First-principles data

With rev-vdW-DF2, we obtain for 1T-platinum ditelluride a volume of 25.1 Å³/atom. In experiments on it, the volume is 24.43 Å³/atom (diffraction).
Calculations on Al3Ru2 in I4/mmm with LDA yield a volume of 13.2 Å³/atom.
With PBEsol, we obtain for LaMnSi2 in Cmcm a volume of 17.9 Å³/atom. When it is measured, the volume is 18.86 Å³/atom (293 K, diffraction).
Calculations on ScAuGe in P63mc with SevenNet-0 (machine-learned potential) yield a volume of 19.1 Å³/atom. In the lab, ScAuGe (P63mc) shows a volume of 18.34 Å³/atom (diffraction).
With r2SCAN, we obtain for Ta2MoSn in P42/mmc a volume of 17.8 Å³/atom.
Calculations on LiMnTe2 in P3m1 with r2SCAN yield a volume of 30.5 Å³/atom.
With optB88-vdW, we obtain for Cu2AlTi in P4mm a volume of 13.9 Å³/atom. As measured, Cu2AlTi (Fm-3m) has a volume of 13.66 Å³/atom (diffraction).
Calculations on zincblende aluminium arsenide (1 GPa) with PBEsol yield a volume of 22.6 Å³/atom. Experiment gives AlAs (F-43m) at ambient pressure a volume of 22.67 Å³/atom (diffraction).
Calculations on HfNaCsF6 in F-43m with r2SCAN+rVV10 yield a volume of 18.2 Å³/atom.
With PBE+U, we obtain for VLi3P2O8 in C2/m a volume of 10.0 Å³/atom.
With r2SCAN+rVV10, we obtain for HgTlBr3 in Pnma a volume of 30.6 Å³/atom.
With r2SCAN, we obtain for GaLiKCsF6 in F-43m a volume of 14.2 Å³/atom.